First-principles data

Within DFT-PBEsol, elpasolite Cs2LiYCl6 (Fm-3m) (remark: without LO-TO splitting) is found to have a highest Γ-point phonon frequency of 281 cm-1. Within r2SCAN+rVV10, AgInSbSe4 (Imma) (remark: without LO-TO splitting) is found to have a highest Γ-point phonon frequency of 222 cm-1. TbMn2Si2 (I4/mmm) was studied in DFT-r2SCAN (remark: without LO-TO splitting), where its highest Γ-point phonon frequency equals 385 cm-1. Within DFT-PBEsol, Ca3SiO (Imma) (biaxially strained by -1% in the (001) plane) (remark: without LO-TO splitting) is found to have a highest Γ-point phonon frequency of 404 cm-1. SrTiO3 (R-3) (biaxially strained by +1.5% in the (10-10) plane) was studied in DFT-r2SCAN (remark: without LO-TO splitting), where its highest Γ-point phonon frequency equals 693 cm-1. Measurements on unstrained SrTiO3 (cubic perovskite, Pm-3m) find a highest zone-centre phonon of 546 cm⁻¹ (earlier experimental reports). PbSiC (P-3m1) was studied in DFT-PBEsol (remark: without LO-TO splitting), where its highest Γ-point phonon frequency equals 1370 cm-1. Ba3Lu2O7 (I4/mmm) (+2% biaxial strain in the (110) plane) was studied in DFT-r2SCAN (remark: without LO-TO splitting), where its highest Γ-point phonon frequency equals 530 cm-1. CaRhNiSi2 (I-4m2) (uniaxially strained by +1.2% along [110]) was studied in DFT-r2SCAN (remark: without LO-TO splitting), where its highest Γ-point phonon frequency equals 377 cm-1. triclinic CuWO4 was studied in MACE-MPA-0 (machine-learned potential) (remark: not the ground state; without LO-TO splitting), where its highest Γ-point phonon frequency equals 783 cm-1. In experiments on it, the highest zone-centre phonon is 906 cm⁻¹ (single crystal, Raman scattering). KPdPS4 (P42/mnm) was studied in r2SCAN+rVV10 (remark: without LO-TO splitting), where its highest Γ-point phonon frequency equals 608 cm-1. Within r2SCAN+rVV10, beta-GaS (remark: without LO-TO splitting) is found to have a highest Γ-point phonon frequency of 366 cm-1. Experiment gives it a highest zone-centre phonon of 359 cm⁻¹ (layered hexagonal, Raman spectroscopy). Within PET-OMat-S (machine-learned potential), LaAu3Ge (Cm) (remark: without LO-TO splitting) is found to have a highest Γ-point phonon frequency of 204 cm-1.